Simulation summary

[DFT (r2SCAN)] YRh2Sn (Fm-3m): Curie temperature (Tc) = 189 K, mean-field ordering temperature = 241 K, θ_CW = 241 K, spin-wave bandwidth = 593 meV
[hybrid DFT (HSE06)] MgCN2 (R-3m), Cu on Mg's site: E(0/+1) - E_VBM = 0.17 eV, E_CBM - E(0/+1) = 4.91 eV, E(-1/0) - E_VBM = 2.26 eV, E_CBM - E(-1/0) = 2.82 eV, E(-3/-1) - E_VBM = 4.57 eV, E_CBM - E(-3/-1) = 0.52 eV
[r2SCAN and r2SCAN+rVV10] CH3NH3AsO2·H2O (P2_1) (remark: signs depend on the cell's orientation): purely electronic Pockels coefficient r22 = -0.23 pm/V, purely electronic Pockels coefficient r63 = -0.12 pm/V, purely electronic Pockels coefficient r43 = -0.12 pm/V, purely electronic Pockels coefficient r32 = -0.14 pm/V, purely electronic Pockels coefficient r52 = -0.13 pm/V, purely electronic Pockels coefficient r12 = 0.04 pm/V
[DFT (r2SCAN)] LaNb7O19 (P321) (remark: signs depend on the cell's orientation): NLO coefficient d11 = 1.08 pm/V
[DFT (r2SCAN)] Ag2SnZn (P4/mmm): unscreened plasma energy of the conduction electrons = 8.32 eV, minimum unscreened plasma energy over polarizations = 7.97 eV, energy of the lowest-lying plasmon = 11.36 eV, plasmonic quality factor −ε_1/ε_2 at 633 nm = 1.4, opaque-surface solar absorptance α_sol = 17 %, daylight transmittance of a 10 nm film = 19 %
[r2SCAN+rVV10] WB(001)/Cu2CdGeTe4(001) interface: shortest nearest-neighbor distance across the interface = 2.20 Å, interfacial dipole shift = 0.192 eV
[r2SCAN+U+rVV10] NaPb2MnCl8 (P2/m): DOS at E_F with SOC = 0.20 per eV per atom
[DFT (r2SCAN)] Nb2Ni3Rh3 (Pmmm): N(E_F) = 0.50 per eV per atom
[DFT (PBEsol)] MnPt2Ta (100) surface (I4/mmm), thickness t = 7.7 Å: net magnetic moment μ = 0.77 Bohr magnetons per atom
[DFT (r2SCAN)] AsBaGaIr2 (I4mm): ρ × λ (worst axis) = 39.8 ×10⁻¹⁶ Ω m²
[DFT (r2SCAN)] VW5Cr4 (P4/mmm): interband ε_2 at 0.5 eV = 88, interband ε_2 at 0.75 eV = 40, interband ε_2 at 1 eV = 55, interband ε_2 at 1.25 eV = 43, interband ε_2 at 1.5 eV = 33, interband ε_2 at 2 eV = 29
[DFT (r2SCAN)] Nb3Sc2Si4 (P2_1/c): interband ε_2 averaged over 800–2500 nm = 32
[r2SCAN+rVV10] Sr2SnAs2 (P4/mbm): average Bader volume per Sr atom = 19.6 Å3, average Bader volume per Sn atom = 35.7 Å3, average Bader volume per As atom = 31.1 Å3
[DFT (r2SCAN)] NbCoNiRh (Pmmm): occupation n_4d per Nb atom = 4.2, barycentre of the filled part of the Nb 4d band referenced to the Fermi energy = -3.59 eV, occupation n_3d per Co atom = 7.8, barycentre of the filled part of the Co 3d band referenced to the Fermi energy = -2.21 eV, occupation n_3d per Ni atom = 8.8, barycentre of the filled part of the Ni 3d band referenced to the Fermi energy = -2.36 eV
[r2SCAN's bands with HSE06's correction to the gap (with spin-orbit coupling)] Sc2Se4Zn (Fd-3m), temperature: 300, carriers: electrons, doping: 19: bandgap calculated with spin–orbit coupling (SOC) = 0.85 eV [experiment: band gap = 1.35 eV (powder, diffuse reflectance)]
[r2SCAN+rVV10] Bi4TeY5 (Immm): average Bader charge of Y = 1.70 e, average Bader charge of Bi = -1.75 e, average Bader charge of Te = -1.49 e
[r2SCAN+rVV10] Sn(101)/Ti(10-11) interface, fit 4: separation work = 2.93 J/m², shortest nearest-neighbor distance across the interface = 2.75 Å, contact potential difference Φ(Sn) − Φ(Ti) = 0.304 eV
[hybrid DFT (HSE06)] Sr2NiTeO6 (Fm-3m), (111) surface, ending in half a plane of Ni over SrO3, from the bulk band edges: CBM depth below vacuum = 2.18 eV
[DFT (r2SCAN)] Al2La3O7 (I4/mmm): elastic stiffness C11 = 312 GPa, elastic stiffness C12 = 125 GPa, elastic stiffness C13 = 127 GPa, elastic stiffness C33 = 318 GPa, elastic stiffness C44 = 106 GPa, elastic stiffness C66 = 144 GPa
[DFT (r2SCAN)] BaPd4Si12 (Im-3): N(E_F) = 0.50 per eV per atom
[r2SCAN+rVV10] Au0.133Ga0.867Sb (F-43m), disordered solid solution: ΔE_f = -0.13 eV per atom
[DFT (r2SCAN)] PdSi2SnSr (I4mm): ρ × λ (worst axis) = 23.5 ×10⁻¹⁶ Ω m²
[r2SCAN+rVV10 with HSE06 band edges] BaS3Sn (Pnma), vacancy on the barium sublattice, under the most favorable growth conditions for the defect (remark: further charges may be stable): midgap formation energy = 1.45 eV
[DFT (r2SCAN)] F3Rb2Tl (C2/m): NN Rb–F separation = 2.79 Å, NN Tl–F separation = 2.80 Å